DFT results

| formula | symmetry | functional | remark | B<sub>0</sub> [GPa] | measured |
|---|---|---|---|---|---|
| MnAu6Sn | C2/m | r²SCAN | - | 124 | - |
| Pt<sub>6</sub>HfSc | R-3m | r²SCAN | - | 236 | - |
| Pt<sub>5</sub>Si<sub>3</sub> | Pbam | r²SCAN | - | 187 | - |
| β'-Mo<sub>9</sub>O<sub>26</sub> | - | r²SCAN+U | - | 99 | - |
| Ta15C13 | Immm | r²SCAN | - | 315 | - |
| Cu<sub>2</sub>TlCsBr<sub>4</sub> | I222 | r²SCAN | - | 10 | - |
| ZnNi<sub>2</sub>Ge | Fm-3m | r²SCAN+rVV10 | - | 184 | - |
| HfZrO4 | Pm | MACE-MPA-0 (machine-learned potential) | - | 223 | - |
| Fe5Nb(PO4)6 | P1 | r²SCAN+U | - | 136 | - |
| PdRb<sub>2</sub>BrCl<sub>3</sub> | Amm2 | r²SCAN+rVV10 | - | 15 | - |
| HgNaCsSe<sub>2</sub> | I-4m2 | GGA-PBEsol | - | 22 | - |
| Au<sub>4</sub>HfScSi<sub>2</sub> | Amm2 | SevenNet-0 (machine-learned potential) | doubtful: it relaxed to a cell whose proportions differ from the given one's by over 8% | 128 | - |
| Y7ScMo8F48 | R-3 | r²SCAN+U | - | 7 | - |
| Y2Mo3O12 | P-421m | r²SCAN | - | 66 | - |
| germanium(IV) sulfide | P3<sub>1</sub>21 | r²SCAN | - | 32 | GeS2 (amorphous): bulk modulus 13.5 GPa |
| ZnRhY | Cmcm | PET-OMAD-S (machine-learned potential) | - | 107 | - |
| CsAgCdTe2 | I-4m2 | GGA-PBEsol | - | 24 | - |
| In<sub>3</sub>FeSc<sub>4</sub> | P4/mmm | r²SCAN | - | 74 | - |
| LaInTe | P4/nmm | GGA-PBEsol | - | 53 | - |
| SnCuLu | P6<sub>3</sub>mc | r²SCAN | - | 89 | - |
| Al<sub>3</sub>Cr<sub>4</sub>Sc<sub>2</sub>C<sub>3</sub> | C2/c | r²SCAN | - | 139 | - |
| Ru<sub>6</sub>NbY<sub>5</sub> | Immm | r²SCAN | - | 134 | - |
| C<sub>8</sub>H<sub>34</sub>Co<sub>4</sub>N<sub>4</sub>O<sub>18</sub>P<sub>6</sub> | P-1 | r²SCAN+rVV10 | - | 20 | - |
| Zn<sub>2</sub>Rh<sub>2</sub>CaB | P4/mmm | HISS | - | 122 | - |
| La4N2Te2S | C2/m | r²SCAN+rVV10 | - | 58 | - |
| AlGa<sub>2</sub>AsS<sub>3</sub> | Cm | PBE0-1/3 | - | 46 | - |
| ZrTe2 | C2/m | GGA-PBEsol | - | 38 | - |
| HfGeO4 | I41/a | revTPSS | - | 234 | bulk modulus 242 GPa (high-pressure angle-dispersive powder X-ray diffraction) |
| cubic potassium manganese trifluoride | - | r²SCAN | - | 70 | bulk modulus 63.22 GPa (perovskite, single crystal, 298 K, isothermal, ultrasonic pulse) |
| CaTiSiO5 | C2/c | r²SCAN+D4 | - | 139 | bulk modulus 131.4 GPa (titanite structure, A2/a, isothermal, high-pressure phase, fit to data above 3.6 GPa, K' fixed at 4, high-pressure X-ray diffraction) |
| RhCuAuIn | Pmmm | r²SCAN | - | 162 | - |
| Al<sub>2</sub>Nb<sub>3</sub>TiC<sub>2</sub> | P3m1 | r²SCAN | - | 176 | - |